rhombohedral Si11Sn [R3, no. 146] (lattice fixed to that of GeSi11) was studied in GFN1-xTB (tight binding), where its calculated band gap E_g equals 0.4 eV. Rb3CrF7 [P4/mbm] was studied in r2SCAN+U, where its V/N equals 17 Å3/atom. Measurements on it find a volume of 17.53 Å³/atom (diffraction).